Formula; Space group; System; Method; Remark; Computed electronic band gap [eV]; lab value
Sr5TaSbN4; P4/nmm; -; r²SCAN+rVV10; -; 1.50; -
barium strontium platinum telluride (BaSr3Pt4Te4); C2/m; under uniaxial strain of +1% in the [010] direction; DFT-HSE06; -; 0.00; -
CoNiSn4; R-3m; -; PBEsol+DMFT; -; 0.00; -
PbSnSe2; -; sheet, two layers, turned 180°, Pb over Sn; HISS; -; 0.00; -
copper tin telluride (CuSnTe2); P2/m; -; DFT-HSE06; -; 0.00; -
rubidium praseodymium holmium oxide (Rb2PrHoO4); P2/m; -; DFT-r2SCAN; 4f levels left out; 3.69; -
C10H10N8Ni; P-1; -; DFT-HSE06; -; 3.58; -
sodium zirconium chloride (Na2ZrCl6); R-3; two-dimensional structure, 1-layer; r²SCAN+D3(BJ); -; 4.31; -
cesium rhodium neptunium sulfide (Cs2Rh2NpS6); C2/m; -; DFT-HSE06; -; 2.13; -
Cr8PaSn7GeAs7O48; Cmm2; -; DFT-HSE06; -; 3.44; -
Ti4Ni3Ga; R-3m; -; DFT-r2SCAN; -; 0.00; -
FrSrAsO4; P21/m; -; DFT-HSE06; -; 5.45; -
K2(HCO3)F·H2O; P21/m; -; DFT-HSE06; -; 6.82; -
calcium magnesium aluminum carbide (Ca4MgAl10C10); R3m; -; DFT-HSE06; -; 0.97; -
Li2Cu2TiS4; I-42m; -; DFT-HSE06; -; 2.73; -
potassium uranium titanium sulfide (K4U3TiS8); R-3m; -; DFT-HSE06; -; 0.00; -
francium americium chloride (FrAmCl3); I4/mcm; -; DFT-HSE06; -; 1.93; -
intermetallic HfTiCu; P4/mmm; -; BEEF-vdW; -; 0.00; -
copper palladium fluoride (CuPd2F6); P21/c; -; DFT-r2SCAN; -; 1.16; -
gallium rhodium selenide (GaRhSe3); Pnma; -; r²SCAN+rVV10; -; 1.35; -
sodium radium uranium oxide (Na2RaU2O7); I4/mmm; -; DFT-HSE06; -; 3.81; -
Y2Ni2Cu2ZnCd; Pc; SL with (m, n) = (2, 2); TASK; -; 0.00; -
HgCd4Te5; R3m; -; GW (G₀W₀@r²SCAN); -; 1.11; HgCd4Te5 (alloy, F-43m): band gap 1.05 eV (300 K, optical transmission)
lead bismuth magnesium oxide (PbBi2MgO8); P2; -; DFT-HSE06; -; 1.11; -